monazite-type CaSeO4 [P21/c], at 300 K / r2SCAN meta-GGA / κL along a in a single 100 nm grain: 1.6 W m-1 K-1 / lattice contribution to the thermal conductivity along b within one grain of size 100 nm: 1.5 W m-1 K-1 / lattice thermal conductivity along the c axis within a single 100 nm grain: 1.5 W m-1 K-1
MgAg2Cu [I4/mmm, #139], +1.2% biaxial strain parallel to (110) / r2SCAN meta-GGA / calculated VBM–CBM gap: 0.00 eV
Ta2Cr3Si [Cmcm, #63], without spin polarization / r2SCAN meta-GGA / V/N: 13.6 Å3/atom
LuAgPb [P-62m, #189] / r2SCAN meta-GGA / average interband ε₂ between 800 and 2500 nm: 23
ordered Rb1.5Li0.5SeO3 [P-3m1, #164] / r2SCAN meta-GGA / electric field gradient (EFG) Vzz at lithium nuclei: 0.00 ×10²¹ V/m² / electric field gradient (EFG) Vzz at selenium nuclei: -32.0 ×10²¹ V/m² / Se-site field-gradient asymmetry parameter: 0.00 / electric field gradient (EFG) Vzz at oxygen nuclei: 14.1 ×10²¹ V/m² / O-site field-gradient asymmetry parameter: 0.07 / O quadrupolar coupling constant CQ (absolute value): 8.75 MHz
Ba3Ta2O7 [I4/mmm, #139] / r2SCAN meta-GGA / first-neighbor distance r(Ta–O): 2.04 Å / first-neighbor distance r(Ba–O): 2.68 Å
FePd5Pt2 [Pbam, #55] / r2SCAN meta-GGA / average Bader volume per Fe atom: 10.1 Å³ / average Bader volume per Pd atom: 14.6 Å³ / average Bader volume per Pt atom: 17.3 Å³
Ba2InGa3Ge4 [P-4m2] / r2SCAN meta-GGA / Ge-4p N(EF) per eV per Ge atom: 0.26
Zr4Si3Sb5 [P-4m2] / Eliashberg theory (on r2SCAN's linear response, with PBEsol's spin-orbit correction) / electronic heat capacity coefficient calculated with r2SCAN, after any correction for spin-orbit interaction: 10.83 mJ/(mol K²) / anisotropic Migdal–Eliashberg critical temperature Tc (r²SCAN, SOC-corrected where applicable): 0.0 K / electron-phonon coupling parameter λel-ph: 0.33 / isotropic Eliashberg Tc: 0.0 K / electron–phonon coupling constant times mean square phonon energy (r2SCAN, including any spin–orbit correction): 148 meV² / ω_log (r2SCAN, with any SOC correction): 18.2 meV
orthorhombic Sb2S3(100)/defect chalcopyrite ZnIn2Se4(100) interface / r2SCAN+rVV10 / interface separation energy: 0.14 J m⁻² / shortest film–substrate distance: 3.30 Å / interface dipole barrier: -0.01 eV
Nb2O5 (niobia) [P-1, #2] / M06 / calculated minimum direct band gap: 5.502 eV [measured: Nb2O5 (orthorhombic T-phase, Pbam): band gap = 3.42 eV (powder, UV-vis spectroscopy)]
Zr4Co2Zn5 [P2/m, #10] / r2SCAN meta-GGA / N(EF): 0.62 per eV per atom
C12H16CoN2O8 [Imm2, #44] / r2SCAN+rVV10 / V/N: 8.7 Å3/atom [measured: volume = 8.90 Å³/atom (298 K, diffraction)]
BaIrRhO6 [P312, #149], uniaxially strained by +1% along [0001], zero transverse strain / PBEsol+DMFT / calculated VBM–CBM gap: 0.00 eV
ordered In0.5Al0.5As0.5Sb0.5 [Pmm2, #25] / r2SCAN meta-GGA / V/N: 28.6 Å3/atom
ZrS2Cl2 [C2/m, #12] / r2SCAN+rVV10 shifted to the HSE06 gap / calculated optical absorption onset relative to Eg: 0.71 eV / photon energy hν at the 10 per micron onset of direct absorption: 4.15 eV / α at 589 nm (direct transitions only): 0.00 per μm / ideal solar conversion efficiency of a 0.5 micron thick PV cell without phonon-assisted absorption: 7.1 %
Ba4AsTe3 [Pm-3m, #221] / DFT (PBEsol) / V/N: 40.4 Å3/atom
LaAuO [P4/nmm, #129] / r2SCAN shifted to the HSE06 gap / index of refraction at 589 nm for light polarized perpendicular to the c-axis: 4.39 / refractive index along the c axis at 589 nm: 4.41
Sc9ZrAl2 [P4/mmm, #123] / r2SCAN meta-GGA / fractional change in magnetic moment per fractional change in volume: 2.85 / bulk modulus: 63.4 GPa
Cu9O2(PO4)4(OH)2 [P-1, #2] / r2SCAN+U / magnetic moment per atom: 0.00 μB per atom
TiAl3-type Pd3In [I4/mmm] / PET-OMAD-S (machine-learned potential) / lowest zone-centre optic mode frequency (negative when imaginary): 133.1 cm⁻¹
AlTiTaO6 [P42nm, #102] / HSE06 hybrid DFT / ε∞: 4.74 / optical index n: 2.18 / optical birefringence: 0.134 / electronic zero-frequency reflectivity R(0): 0.137 / clamped-ion polarisability: 12.3 Å³ per formula unit
Ca2CoAgN [P4/mmm, #123] / r2SCAN meta-GGA / magnetic moment per atom: 0.00 μB per atom
YBi2 [Pnma] / r2SCAN+rVV10 / maximum ρλ over the transport axes: 44.9 ×10⁻¹⁶ Ω m²
Ca7NbSi2N9(010) surface [P21/m, #11], half a plane of Ca termination above Ca, half a plane of Ca and 2 N, from the bulk band edges / HSE06 hybrid DFT (remark: The ionisation energy lies outside the usual range, so it may be wrong) / surface electron affinity (EA): -1.32 eV
SrMnF6 [R-3m, #166] / r2SCAN+U (remark: has imaginary modes) / most negative phonon frequency: -45 cm⁻¹ / highest lattice vibrational frequency: 711 cm⁻¹ / frequency of the highest longitudinal optical (LO) mode at the Γ point: 698 cm⁻¹
Ca2Mn(BO3)2 [C2/m, #12] / r2SCAN+U / 3d-projected electron count per Mn site in the occupied bands: 5.2 / occupied Mn 3d band centre relative to the VBM: -2.26 eV / 2p-projected electron count per B site in the occupied bands: 1.1 / occupied B 2p band centre relative to the VBM: -5.77 eV / 2p-projected electron count per O site in the occupied bands: 5.1 / occupied O 2p band centre relative to the VBM: -4.02 eV
La2NI2F [Ibam, #72] / r2SCAN+rVV10 / electron effective mass: 0.77 m_0
Gd4Al4O11 [Pm] / r2SCAN meta-GGA / constant-volume specific heat (Cv, 298 K): 0.387 J g⁻¹ K⁻¹
MnZrO3 [R3c] / r2SCAN+U / V/N: 12.2 Å3/atom
SrCdF4 [I41/a, #88] / r2SCAN meta-GGA / mean net atomic charge of Sr from Bader analysis: 1.72 e / mean net atomic charge of Cd from Bader analysis: 1.53 e / mean net atomic charge of F from Bader analysis: -0.81 e
InPO4 [I41/amd] / r2SCAN + spin-orbit coupling / r2SCAN Eg w/ SOC: 3.98 eV [measured: InPO4 (orthorhombic, Cmcm): band gap = 4.5 eV]